According to r2SCAN+rVV10, Br1 I3 Pb2 (P63mc) has an E_above_hull of 12 meV/atom, an atomization energy per atom of 2.81 eV atom⁻¹, a calculated density of 5.99 g/cm³ and a spin-orbit-corrected formation energy per atom of -0.713 eV atom⁻¹.

At the r2SCAN with HSE06 band edges level, the Si_B defect in B1 F1 Mg2 O3 (Pnma) shows a full width at half maximum of the emission band at 300 K for hole capture at charge 0 of 0.97 eV.

According to DFT-r2SCAN, Mn1 Rh1 (Cmmm) has a reflectance at 450 nm of 61 %, a reflectance at 550 nm of 63 %, a reflectance at 633 nm of 63 % and a reflectance at 650 nm of 63 %.

According to DFT-r2SCAN, Ga2 Ge1 O4 (Ama2) (temperature: 600 K) has a median mean free path of heat-carrying phonons of 16 nm, a median vg (heat carriers) of 2.5 km/s and a median lifetime of heat-carrying phonons of 5.3 ps.

At the r2SCAN+rVV10 level, Na4PaNp3Se8 (R-3m) shows an E_above_hull of 14 meV/atom, an atomization energy per atom of 4.65 eV atom⁻¹, a calculated density of 6.60 g/cm³ and a spin-orbit-corrected formation energy per atom of -1.630 eV atom⁻¹.

According to DFT-r2SCAN, Ag2 Cd1 Sn1 Te4 (I-42m) (uniaxially strained by +2% along [001], zero transverse strain) (remark: doubtful: the gap is so narrow that the bands may be crossed or inverted) has a calculated bandgap energy of 0.09 eV.

According to HSEsol, Cu3PS4 (Pmn21) has an enthalpy of formation of -0.44 eV atom⁻¹.

According to MS-PBEl, Ca2 S4 Th1 (Cmmm) has a cell volume per atom of 28.4 Å3/atom.

According to DFT-HSE06, the Ca1 O3 Sn1 (101) surface (Imma) (Ca-terminated, with 2 O beneath, from the bulk band edges) has a surface electron affinity of 1.88 eV.

According to r2SCAN with HSE06 band edges, the Gd_Sn defect in rutile SnO2 (P42/mnm) (remark: further charges may be stable) has a number of unpaired non-4f electrons (q = 0) of 1 and a number of unpaired non-4f electrons (q = -1) of 0.00.

At the DFT-r2SCAN level, Ba1 Ga1 (Pnma) shows a mean imaginary part of the interband dielectric function from 800 to 2500 nm of 18.

At the DFT-r2SCAN level, Sr2GeO4 (Pna21) shows a spontaneous polarization of 1.0 μC/cm², an upper limit of the energy barrier to polarisation reversal of 4.8 meV/atom, an upper limit on the depth of the polar energy well of 3.8 meV/atom and an E_nonpolar − E_polar of 3.8 meV/atom.

According to DFT-r2SCAN, Mg14HfBi (P-6m2) has an enthalpy of formation of 0.02 eV atom⁻¹.

At the r2SCAN+rVV10 level, amorphous Sb36Ge24Te26S14 (remark: a learned potential made the glass; this method failed its lab check; its conductivities tend to be low) shows a κAF at 300 K of 0.158 W/m·K and a 300 K thermal diffusivity of 0.121 mm²/s.

At the r2SCAN+rVV10 level, C16H16HgN2O8S2 (P-1) shows a highest nuclear quadrupole resonance frequency of nitrogen of 0.124 MHz, a Vzz(S) of -14.6 ×10²¹ V/m² and an asymmetry parameter of the electric field gradient at S of 0.93.

At the DFT-r2SCAN level, As4 Hf1 Ni2 Pd2 Ti1 Zr1 (Pm) shows a Hf 5d partial density of states at the Fermi level per eV per Hf atom of 0.18, a Zr 4d partial density of states at the Fermi level per eV per Zr atom of 0.22, a Ti 3d partial density of states at the Fermi level per eV per Ti atom of 0.37, a Ni 3d partial density of states at the Fermi level per eV per Ni atom of 0.16, a Pd 4d partial density of states at the Fermi level per eV per Pd atom of 0.074 and an As 4s partial density of states at the Fermi level per eV per As atom of 0.005.

According to DFT-r2SCAN, Ac1 F8 Rb2 Tl1 (P2/m) has an E_above_hull of 69 meV/atom, an atomization energy per atom of 4.35 eV atom⁻¹, a calculated density of 5.77 g/cm³ and a spin-orbit-corrected formation energy per atom of -3.158 eV atom⁻¹.

At the AM05 level, the As_Se defect (site 2 of 3) in Cu1 La3 Se7 Si1 (P63) (1 out of 14) (remark: doubtful: it includes the strain energy of another functional's geometry) shows a substitution energy E_sub of 2.19 eV.

According to MACE-MPA-0+D3(BJ) (machine-learned potential), the As1 In2 P1 (100) surface (Pmn21) (4.2 Å thick film) has a surface energy of 0.63 J m⁻².

According to DFT-PBEsol, Cu1 Ge2 Pd1 Sc1 (I-4m2) (biaxially strained by -1.2% in the (001) plane) has a frequency of the lowest Γ-point optical mode (negative values denote imaginary frequencies) of 100.5 cm^-1.

At the DFT-r2SCAN level, Al3 Rh1 Sc6 (P21/m) shows a net magnetization of 0.00 μB per atom.

According to r2SCAN with HSE06 band edges, the V_P defect in Ca3 P14 Si8 (P21/c) (Wyckoff position 4e at (0.16, 0.55, 0.87)) (remark: further charges may be stable) has a number of singly occupied orbitals in the +1 charge state of 0.00, a number of singly occupied orbitals in the 0 charge state of 1 and a number of singly occupied orbitals in the -1 charge state of 0.00.

At the DFT-r2SCAN level, In3 Pd2 Y2 (C2/m) shows an Y 4d partial density of states at the Fermi level per eV per Y atom of 0.96, a Pd 4d partial density of states at the Fermi level per eV per Pd atom of 0.19, an In 5s partial density of states at the Fermi level per eV per In atom of 0.052 and an In 5p partial density of states at the Fermi level per eV per In atom of 0.43.

At the DFT-r2SCAN level, C1 Cd2 F2 N2 (C2/m) shows a splitting of the top two valence bands of 0.93 eV.

Experimentally, Sn (Fd-3m) has a volume of 34.19 Å³/atom (diffraction). According to DFT-r2SCAN, α-Sn has a cell volume per atom of 35.4 Å3/atom.

According to DFT-PBEsol, N1 Zr2 (P-3m1) has a frequency of the lowest Γ-point optical mode (negative values denote imaginary frequencies) of 145.9 cm^-1.

At the DFT-r2SCAN level, Ca3In2Si3O12 garnet shows a frequency of the highest polar LO mode of 978 cm^-1.

According to DFT-r2SCAN, Bi1 Cu2 O2 S2 Y1 (P4mm) (remark: without LO-TO splitting) has a highest-frequency Γ mode without LO–TO splitting of 499 cm^-1.

At the DFT-r2SCAN level, S3 Sr1 U1 (Pnma) shows a closest U–S contact distance of 2.70 Å and a closest Sr–S contact distance of 2.93 Å.

At the DFT-r2SCAN level, double perovskite LiNd2OsO6 (temperature: 600 K) shows a 50% thermal conductivity accumulation frequency of 52 cm^-1 and a 90% thermal conductivity accumulation frequency of 138 cm^-1.

According to r2SCAN+U, Cs4 O10 Pu3 (P-1) has a number of electrons in occupied 5p states per Cs atom of 5.9, a VBM-referenced center of mass of the occupied Cs 5p partial DOS of -7.71 eV, a number of electrons in occupied 6d states per Pu atom of 1.6, a VBM-referenced center of mass of the occupied Pu 6d partial DOS of -4.03 eV, a number of electrons in occupied 5f states per Pu atom of 4.8 and a VBM-referenced center of mass of the occupied Pu 5f partial DOS of -2.28 eV.

At the r2SCAN+rVV10 level, TaSi2(0001) covered by NbAs(001) shows a shortest interfacial contact distance of 2.58 Å.